Computed values

formula & symmetry & functional & result & measured \\
\hline
orthorhombic HfZr$_{2}$NiCu$_{2}$In$_{3}$ & No. 38 & r2SCAN meta-GGA & energy above the ground-state hull 34 meV/atom; cohesive energy (E$_{coh}$) 4.51 eV per atom; total DOS at the Fermi energy 0.41 per eV per atom; bare electronic specific heat coefficient γ 8.73 mJ/(mol K²); density 9.11 g cm⁻³; spin-orbit-corrected formation energy per atom -0.359 eV per atom & - \\
Cu2NiSn & P4/mmm & r2SCAN meta-GGA & energy above the ground-state hull 107 meV/atom; cohesive energy (E$_{coh}$) 3.93 eV per atom; total DOS at the Fermi energy 0.40 per eV per atom; bare electronic specific heat coefficient γ 3.80 mJ/(mol K²); density 9.41 g cm⁻³; spin-orbit-corrected formation energy per atom 0.000 eV per atom & Cu2NiSn (alloy, Fm-3m): formation enthalpy = -56.39 kJ/mol (298 K, tin solution drop calorimetry) \\
orthorhombic FeRh$_{2}$Al$_{8}$ & No. 71 & r2SCAN meta-GGA & energy above the ground-state hull 43 meV/atom; cohesive energy (E$_{coh}$) 4.57 eV per atom; total DOS at the Fermi energy 0.17 per eV per atom; bare electronic specific heat coefficient γ 4.5 mJ/(mol K²); density 4.95 g cm⁻³ & - \\
tetragonal HfPdAl$_{2}$ & No. 123 & r2SCAN meta-GGA & energy above the ground-state hull 53 meV/atom; cohesive energy (E$_{coh}$) 5.10 eV per atom; total DOS at the Fermi energy 0.27 per eV per atom; bare electronic specific heat coefficient γ 2.60 mJ/(mol K²); density 8.63 g cm⁻³; spin-orbit-corrected formation energy per atom -0.689 eV per atom & - \\
tetragonal Ni$_{3}$Cu$_{4}$ & No. 139 & r2SCAN meta-GGA & energy above the ground-state hull 33 meV/atom; cohesive energy (E$_{coh}$) 4.19 eV per atom; total DOS at the Fermi energy 0.65 per eV per atom; bare electronic specific heat coefficient γ 10.64 mJ/(mol K²); density 9.29 g cm⁻³ & - \\
tetragonal Mn$_{2}$CoB$_{2}$ & No. 127 & r2SCAN meta-GGA & energy above the ground-state hull 9 meV/atom; cohesive energy (E$_{coh}$) 5.12 eV per atom; total DOS at the Fermi energy 0.34 per eV per atom; bare electronic specific heat coefficient γ 4.00 mJ/(mol K²); density 6.97 g cm⁻³ & - \\
CsCl-type CaTl & - & r2SCAN meta-GGA & energy above the ground-state hull 0.0 meV/atom; cohesive energy (E$_{coh}$) 2.61 eV per atom; total DOS at the Fermi energy 0.45 per eV per atom; bare electronic specific heat coefficient γ 2.10 mJ/(mol K²); density 7.08 g cm⁻³; spin-orbit-corrected formation energy per atom -0.580 eV per atom & formation enthalpy = -163.2 kJ/mol \\
tetragonal Hf$_{4}$ZrMnSb$_{2}$ & No. 140 & r2SCAN meta-GGA & energy above the ground-state hull 11 meV/atom; cohesive energy (E$_{coh}$) 5.42 eV per atom; total DOS at the Fermi energy 0.70 per eV per atom; bare electronic specific heat coefficient γ 13.28 mJ/(mol K²); density 11 g cm⁻³; spin-orbit-corrected formation energy per atom -0.494 eV per atom & - \\
CrMnRuSn & F-43m & r2SCAN meta-GGA & energy above the ground-state hull 0.0 meV/atom; cohesive energy (E$_{coh}$) 4.22 eV per atom; total DOS at the Fermi energy 0.39 per eV per atom; bare electronic specific heat coefficient γ 3.72 mJ/(mol K²); density 8.80 g cm⁻³; spin-orbit-corrected formation energy per atom -0.153 eV per atom & - \\
triclinic Nb$_{18}$P$_{3}$O$_{50}$ & No. 1 & r2SCAN meta-GGA & energy above the ground-state hull 53 meV/atom; cohesive energy (E$_{coh}$) 6.54 eV per atom; total DOS at the Fermi energy 0.13 per eV per atom; bare electronic specific heat coefficient γ 21.3 mJ/(mol K²); density 4.41 g cm⁻³ & - \\
orthorhombic HfTiMn & No. 74 & r2SCAN meta-GGA & energy above the ground-state hull 33 meV/atom; cohesive energy (E$_{coh}$) 4.83 eV per atom; total DOS at the Fermi energy 1.00 per eV per atom; bare electronic specific heat coefficient γ 7.05 mJ/(mol K²); density 8.84 g cm⁻³; spin-orbit-corrected formation energy per atom -0.074 eV per atom & - \\
tetragonal TiPd$_{5}$Al$_{2}$ & No. 139 & r2SCAN meta-GGA & energy above the ground-state hull 5 meV/atom; cohesive energy (E$_{coh}$) 4.83 eV per atom; total DOS at the Fermi energy 0.35 per eV per atom; bare electronic specific heat coefficient γ 6.56 mJ/(mol K²); density 9.10 g cm⁻³ & - \\
SrAuCrTe3 & P21/m & r²SCAN+rVV10 & energy above the ground-state hull 85 meV/atom; cohesive energy (E$_{coh}$) 3.64 eV per atom; total DOS at the Fermi energy 0.05 per eV per atom; bare electronic specific heat coefficient γ 0.72 mJ/(mol K²); density 7.31 g cm⁻³; spin-orbit-corrected formation energy per atom -0.792 eV per atom & - \\
La6Pt2AuN & P21/c, No. 14 & r2SCAN meta-GGA & energy above the ground-state hull 77 meV/atom; cohesive energy (E$_{coh}$) 5.29 eV per atom; total DOS at the Fermi energy 0.82 per eV per atom; bare electronic specific heat coefficient γ 19.4 mJ/(mol K²); density 8.51 g cm⁻³; spin-orbit-corrected formation energy per atom -0.963 eV per atom & - \\
tetragonal YCo$_{4}$B$_{4}$ & No. 86 & r2SCAN meta-GGA & energy above the ground-state hull 0.0 meV/atom; cohesive energy (E$_{coh}$) 5.75 eV per atom; total DOS at the Fermi energy 0.29 per eV per atom; bare electronic specific heat coefficient γ 6.12 mJ/(mol K²); density 6.78 g cm⁻³ & - \\
LaMnS3 & Pnma & r2SCAN meta-GGA & energy above the ground-state hull 40 meV/atom; cohesive energy (E$_{coh}$) 4.90 eV per atom; total DOS at the Fermi energy 0.09 per eV per atom; bare electronic specific heat coefficient γ 1.10 mJ/(mol K²); density 4.74 g cm⁻³ & - \\